DFT-LDA run on trigonal BaMg2SbBi [P3m1] finished: E_f = -0.74 eV/atom
r2SCAN+D3(BJ) run on trigonal Ga5AlP3N3 [P3m1] finished: E_f = -0.37 eV/atom
r2SCAN meta-GGA run on monoclinic Ba2MnAlN3 [C2/c] finished: E_f = -0.96 eV/atom
r2SCAN meta-GGA run on orthorhombic Gd2Pd2O7 [Imma] finished: E_f = -2.02 eV/atom
r2SCAN meta-GGA run on YCu2Sn2 [P21/m] finished: E_f = -0.38 eV/atom
PET-OMAD-S+D3(BJ) (machine-learned potential) run on rhombohedral NaSbTe2 [R-3m] finished: E_f = -0.42 eV/atom
r2SCAN meta-GGA run on rhombohedral Ti2CoPtSi2 [R3m] finished: E_f = -0.51 eV/atom
r2SCAN meta-GGA run on monoclinic Pt2Cu3Zn8 [C2/m] finished: E_f = -0.20 eV/atom
r2SCAN meta-GGA run on triclinic MgGaAlSe2STe [P1] finished: E_f = -0.99 eV/atom
r2SCAN0 run on triclinic Pb2V2O5(SeO3)2 [P-1] finished: E_f = -1.67 eV/atom
PET-OMat-S (machine-learned potential) run on trigonal CrTiSi3C5 [P3m1] finished: E_f = 0.01 eV/atom
r2SCAN+rVV10 run on TlCuSe [P4/nmm] finished: E_f = -0.29 eV/atom [expt.: formation enthalpy = -81.37 kJ/mol (298 K, EMF)]
DFT (PBEsol) run on pyrope (Mg3Al2Si3O12) finished: E_f = -2.92 eV/atom [expt.: formation enthalpy = -6285 kJ/mol (pyrope, 298.15 K)]
r2SCAN meta-GGA run on monoclinic Zr3ZnIn [P2_1/m] finished: E_f = -0.27 eV/atom
r2SCAN+rVV10 run on monoclinic gallium bismuthide (GaBi) [C2/m] finished: E_f = 0.12 eV/atom
r2SCAN meta-GGA run on tetragonal SrY2InO [P4/mmm] finished: E_f = -1.48 eV/atom
r2SCAN+rVV10+SOC run on trigonal ZnCd2Hg3Te6 [P3m1] finished: E_f = -0.34 eV/atom
MS2 run on orthorhombic Ge3C2 [Imm2] (remark: doubtful: it includes the strain energy of another functional's geometry) finished: E_f = 0.52 eV/atom
r2SCAN meta-GGA run on cubic NiRhCuAl [F-43m] finished: E_f = -0.49 eV/atom
r2SCAN meta-GGA run on tetragonal ZnGa8 [I4/mmm] finished: E_f = 0.13 eV/atom
MS1 run on cubic HfAgCuIn [F-43m] (remark: doubtful: it includes the strain energy of another functional's geometry) finished: E_f = -0.16 eV/atom
DFT (PBE) run on AlB2-type zirconium diboride [P6/mmm] finished: E_f = -1.02 eV/atom [expt.: formation enthalpy = -1.1 eV/atom]
DFT (PBEsol) run on trigonal LaMg2Bi2 [P-3m1] finished: E_f = -0.53 eV/atom
r2SCAN+rVV10 run on monoclinic uranyl metaborate (UB2O6) [C2/c] finished: E_f = -2.89 eV/atom [expt.: formation enthalpy = -2543 kJ/mol (298.15 K, reaction calorimetry)]